First-principles data

Calculations on Ba3Mn2FeO9 (P3m1) (-1.5% biaxial strain in the (0001) plane) with BEEF-vdW yield a calculated energy gap of 0.00 eV. Calculations on VBr2 (R-3m) with HSE yield a calculated energy gap of 4.01 eV. Calculations on WMoSe2S2 (P-6m2) with HSE06+D3 yield a calculated energy gap of 1.22 eV. As measured, WMoSe2S2 (alloy, P63/mmc) has an optical gap of 1.74 eV (nanostructure, UV-Vis absorbance). With r2SCAN+U+rVV10, we obtain for Na3MoBr8 (C222) a calculated energy gap of 0.00 eV. With DD-r2SCANH, we obtain for α-lithium nitride (geometry: r2SCAN) a calculated energy gap of 2.62 eV. Experiment gives it a band gap of 2.2 eV (300 K). Calculations on Co$_{2}$BaSb$_{2}$ (No. 139) (constrained to the BaRh$_{2}$Sb$_{2}$ lattice) with PBEsol+SOC yield a calculated energy gap of 0.00 eV. Calculations on perovskite lanthanum lutetium oxide with an optimally tuned hybrid with spin-orbit coupling yield a calculated energy gap of 6.99 eV. When LaLuO3 (Pnma) is measured, the optical gap is 5.6 eV (perovskite). With HSE, we obtain for YTbK$_{2}$Te$_{4}$ (No. 10) (remark: 4f levels left out) a calculated energy gap of 1.93 eV.